Formula  Symmetry  Functional  Formation energy [eV per atom]  experiment
tetragonal CuF2LiPb2S2  P-4m2, No. 115  r²SCAN  -1.5  -
hexagonal Mn2Zr  P63/mmc, No. 194  r²SCAN  -0.2  formation enthalpy -74.1 kJ/mol (powder, high-temperature direct synthesis calorimetry)
tetragonal Ga4LaTi2  I4/mmm, No. 139  GGA-PBEsol  -0.5  -
cubic AuInPdTi  F-43m, No. 216  r²SCAN  -0.5  -
orthorhombic Cu5Ni6Sn  Cmmm, No. 65  r²SCAN  0.0  -
Sr2Ge3  C2/m  r²SCAN  -0.6  -
orthorhombic Ho2InTe  Cmcm, No. 63  r2SCAN+rVV10  -1.1  -
Ba3Rh4Ga4  I-43m  r²SCAN  -0.6  -